Formula, Space group, System, Theory, Remark, Result, expt.
SrYCu2O5, P4/mmm, -, r2SCAN meta-GGA, -, elastic constant C11 284 GPa; elastic constant C12 182 GPa; elastic constant C13 64.7 GPa; elastic constant C33 203 GPa; elastic constant C44 43.4 GPa; elastic constant C66 120 GPa, -
rhombohedral tricalcium tungstate (Ca3WO6), R-3, -, r2SCAN meta-GGA, -, one-dimensional rms displacement of Ca atoms at 298 K 0.077 angstrom; one-dimensional rms displacement of W atoms at 298 K 0.062 angstrom; one-dimensional rms displacement of O atoms at 298 K 0.083 angstrom, -
tetragonal Sc3PdO, I4/mcm, -, r2SCAN meta-GGA, -, principal EFG component Vzz at the O site 0.19 ×10²¹ V/m²; O quadrupolar asymmetry parameter ηQ 0.00; magnitude of the O quadrupole coupling constant 0.116 MHz; maximum oxygen nuclear quadrupole resonance (NQR) frequency 0.035 MHz, -
rhombohedral BaHgF6, R-3m, -, HSE06 hybrid DFT, -, theoretical minimum vertical gap between the valence and conduction bands 2.49 eV; bandgap calculated with spin–orbit coupling (SOC) 2.38 eV, -
tetragonal Tb3Al2, P42/mnm, -, r2SCAN meta-GGA, -, Al–Al nearest-neighbor distance 2.76 angstrom; minimum Tb–Al interatomic distance 3.08 angstrom, -
monoclinic MgAlO(PO4), P21/c, temperature: 600 K, r2SCAN meta-GGA, -, "κL,a 4.1 W/mK; phonon thermal conductivity along b 4.2 W/mK; c-axis lattice thermal conductivity 3.9 W/mK", -
hexagonal Zn2Mo3O8, P63mc, -, r2SCAN meta-GGA, -, hole Fröhlich mass 19 m_0, -
tetragonal ordered Ru2Ge0.5Si0.5, P4/mmm, -, GGA-PBEsol, -, lowest zone-centre optic mode frequency (negative when imaginary) 91.83 cm^-1, -
hexagonal ScZrW2MoC5, P63mc, copper dissolved at low concentration, r2SCAN meta-GGA, -, solution energy of Cu 1.94 eV; enthalpy of solution of Cu at saturation 1.94 eV; Cu impurity relaxation volume Ω_rel 9.3 Å³; solution enthalpy difference (at saturation minus from the element) 0.00 eV, -
CsKHg2Sb2, P-3m1, -, r2SCAN+rVV10, -, magnitude of the K quadrupole coupling constant 0.060 MHz; maximum potassium nuclear quadrupole resonance (NQR) frequency 0.030 MHz; principal EFG component Vzz at the Sb site -33.9 ×10²¹ V/m²; Sb quadrupolar asymmetry parameter ηQ 0.00; magnitude of the Sb quadrupole coupling constant 445 MHz; maximum antimony nuclear quadrupole resonance (NQR) frequency 133 MHz, -
sinoite (disilicon dinitride oxide), -, -, r2SCAN meta-GGA, -, V/N 11.9 Å^3/atom, volume = 11.82 Å³/atom (diffraction)
orthorhombic Sr2CeZnS5, Cmc21, -, r2SCAN shifted to the HSE06 gap, -, n(0) 2.38; high-frequency dielectric constant 5.66; real part of the complex refractive index at 589 nm 2.61; optical birefringence (λ → ∞) 0.113; birefringence (λ = 589 nm) 0.180; lowest photon energy with direct absorption coefficient α_dir ≥ 1 μm⁻¹ 2.28 eV, -
rhombohedral hafnium disulfide (HfS2), R-3m, -, DFT-LDA, -, theoretical bandgap 0.60 eV, "HfS2 (1T octahedral layered, P-3m1): band gap = 1.96 eV"
orthorhombic BaCoP, Cmce, -, r2SCAN meta-GGA, -, θCW -269 K, -
monoclinic Mn5Ir, C2/m, -, r2SCAN meta-GGA, "metallic, and in good metals electrons carry most of the heat", ratio of bulk modulus to shear modulus 1.61; longitudinal speed of sound 4.59 km/s; transverse sound velocity 2.68 km/s; Debye sound velocity vD 2.97 km/s; Debye temp. 365 K; minimum lattice thermal conductivity 0.94 W/mK, -
tetragonal Co2NiAl, I-4m2, -, r2SCAN meta-GGA, -, interband imaginary permittivity ε″ at 3 eV 10; interband imaginary permittivity ε″ at 5 eV 6.1, -
monoclinic C8H2Cl5N, P21/m, -, r2SCAN+rVV10, -, theoretical bandgap 2.70 eV, -
Sc3ZrN4, Cmmm, "neutral Zr vacancy, 32-atom cell", r2SCAN meta-GGA, -, average DOS within approximately ±0.4 eV of the Fermi level 0.011 states/eV per atom, -
orthorhombic Pd6Pt2Sb, Immm, -, r2SCAN meta-GGA, -, resistivity–mean free path product along the worst axis 13.9 ×10⁻¹⁶ Ω m², -
orthorhombic DyAsS, Pnma, CB electrons, HSE06 hybrid DFT, -, (S²σ/τ)_max at T = 300 K subject to abs(S) ≥ 100 μV/K 26 ×10¹⁰ W/(m K² s); (S²σ/τ)_max at T = 900 K subject to abs(S) ≥ 100 μV/K 82 ×10¹⁰ W/(m K² s), -
orthorhombic C4H7AgN2O3, C2221, -, r2SCAN+rVV10, -, silver 4d occupation number per atom 9.8; band center ε_4d − E_VBM of occupied Ag states -2.20 eV; carbon 2p occupation number per atom 2.2; band center ε_2p − E_VBM of occupied C states -5.90 eV; oxygen 2p occupation number per atom 4.7; band center ε_2p − E_VBM of occupied O states -3.63 eV, -
C26H28O2S4, P-1, -, r2SCAN+rVV10 shifted to the HSE06 gap, -, theoretical absorption edge offset above Eg 0.00 eV; direct absorption coefficient at 589 nm 0.00 per μm; ideal solar cell efficiency for a 0.5 μm thick absorber with direct absorption only 24.1 %, -
hexagonal Y3Mg3RhZn2, P-62m, -, r2SCAN meta-GGA, -, hyperbolic window width 0.00 eV; ⟨ε2^inter⟩ (800–2500 nm) 34, -
MnBe12, I4/mmm, -, r2SCAN meta-GGA, -, formation energy per atom -0.05 eV atom⁻¹, -
orthorhombic Mg2TiGeN4, Pmn21, -, r2SCAN meta-GGA, -, theoretical bandgap 3.07 eV, -
trigonal ordered Mg0.125Cd0.875O, P3m1, "nitrogen-on-oxygen substitution, 1b position, (x, y, z) = (1/3, 2/3, 0.89), growth chemical potentials giving the defect its lowest E_form", r2SCAN with HSE06 band edges, -, "E_f(q = 0, EF = E_VBM) 3.19 eV; E_f(q = -1, EF = E_VBM) 4.71 eV", -
orthorhombic aluminum arsenate (AlAsO4), Cmcm, -, GGA-PBEsol, -, Voigt–Reuss–Hill shear modulus 72.40 GPa; Young's modulus E in the Hill approximation 178.2 GPa; νH 0.230; polycrystalline longitudinal sound velocity 6.896 km/s; polycrystalline shear wave velocity 4.082 km/s, -
cubic Ba2NbWO6, Fm-3m, -, r2SCAN+U, -, minimum Nb–O interatomic distance 2.00 angstrom; minimum W–O interatomic distance 2.11 angstrom; minimum Ba–O interatomic distance 2.91 angstrom, -
tetragonal HfZrON2, I4mm, -, r2SCAN meta-GGA, -, shear modulus μ 42.9 GPa; modulus of elasticity 118 GPa; ν 0.38; volumetric mass density 5.94 g cm⁻³; bulk modulus −V(∂P/∂V) 161 GPa; universal anisotropy index (5G_V/GR + KV/KR − 6) 3.3, -
cubic CeIr2, Fd-3m, -, r2SCAN meta-GGA, -, volumetric mass density 15.97 g cm⁻³; signed distance to the hull of all other phases (positive above) -96 meV atom⁻¹; cohesive energy Ec 6.90 eV atom⁻¹, -
triclinic CoC2O4·4H2O, P-1, -, r2SCAN+U+rVV10, -, elastic constant C45 7.7 GPa; elastic constant C46 13.3 GPa; elastic constant C56 2.9 GPa, -
hexagonal rubidium telluride (Rb2Te), P63/mmc, -, r2SCAN+rVV10, -, minimum Rb–Te interatomic distance 3.50 angstrom; Rb–Rb nearest-neighbor distance 3.90 angstrom, -